Simulation summary

Zr2Rh5Ir [Pbam]; r2SCAN; hull distance: 0.0 meV atom⁻¹; atomisation energy per atom: 6.47 eV/atom; N(EF): 0.78 per eV per atom; bare Sommerfeld coefficient: 14.64 mJ/(mol K²); theoretical density: 12.12 g cm⁻³; E_form (SOC): -0.750 eV/atom
hexagonal Ni3In; PBEsol+DMFT at 600 K with a fixed double counting; minimum of the magnetic-ion character at the VBM and at the CBM (DMFT, 0 if gapless or if the gap is set by a wide band): 0.00 %; electronic heat capacity coefficient by DMFT: 27.12 mJ/(mol K²) [observed: Sommerfeld coefficient 51.6 mJ/(mol K²) (with the phonons' share taken from Ni₃Sn, at a low temperature, from the heat capacity, on a sintered polycrystal)]
CaCuGa5 [P4/mmm]; r2SCAN; hull distance: 121 meV atom⁻¹; atomisation energy per atom: 3.10 eV/atom; N(EF): 0.35 per eV per atom; bare Sommerfeld coefficient: 5.81 mJ/(mol K²); theoretical density: 5.96 g cm⁻³
MgCo2NiC [P4/mmm]; r2SCAN; hull distance: 37 meV atom⁻¹; atomisation energy per atom: 4.71 eV/atom; N(EF): 0.17 per eV per atom; bare Sommerfeld coefficient: 1.95 mJ/(mol K²); theoretical density: 6.49 g cm⁻³
CoCu5 [Pm]; PBEsol+DMFT; Sommerfeld coefficient γ: 32.220 mJ/(mol K²)
CoGaGe [F-43m]; PBEsol+DMFT; Sommerfeld coefficient γ: 5.577 mJ/(mol K²)
CuMnIn4S8 [R3m]; r2SCAN; isochoric molar heat capacity at 50 K: 91 J/(mol K); isochoric molar heat capacity at 100 K: 199 J/(mol K); isochoric molar heat capacity at 200 K: 294 J/(mol K); isochoric molar heat capacity at 298 K: 322 J/(mol K); isochoric molar heat capacity at 600 K: 342 J/(mol K); isochoric molar heat capacity at 1000 K: 347 J/(mol K)
Ta6FeGa [Pm-3]; r2SCAN; hull distance: 74 meV atom⁻¹; atomisation energy per atom: 6.97 eV/atom; N(EF): 0.74 per eV per atom; bare Sommerfeld coefficient: 13.92 mJ/(mol K²); theoretical density: 14.97 g cm⁻³; E_form (SOC): -0.069 eV/atom
ZnWO4 (zinc tungstate) [C2/c]; r2SCAN+rVV10; isochoric molar heat capacity at 50 K: 21.6 J/(mol K); isochoric molar heat capacity at 100 K: 49.8 J/(mol K); isochoric molar heat capacity at 200 K: 88.2 J/(mol K); isochoric molar heat capacity at 298 K: 110.4 J/(mol K); isochoric molar heat capacity at 600 K: 136.2 J/(mol K); isochoric molar heat capacity at 1000 K: 144.6 J/(mol K) [observed: ZnWO4 (P2/c): heat capacity 29.03 cal/(mol K) (298 K)]
Ni2AuAgSb4 [P2/m]; PBEsol+DMFT; Sommerfeld coefficient γ: 7.576 mJ/(mol K²)
CrPt9Sb2 [P4/mmm]; r2SCAN; hull distance: 77 meV atom⁻¹; atomisation energy per atom: 5.19 eV/atom; N(EF): 0.49 per eV per atom; bare Sommerfeld coefficient: 13.8 mJ/(mol K²); theoretical density: 17.65 g cm⁻³; E_form (SOC): -0.179 eV/atom
Ti2NbAl3 [Cmmm]; PBEsol+DMFT; Sommerfeld coefficient γ: 11.214 mJ/(mol K²)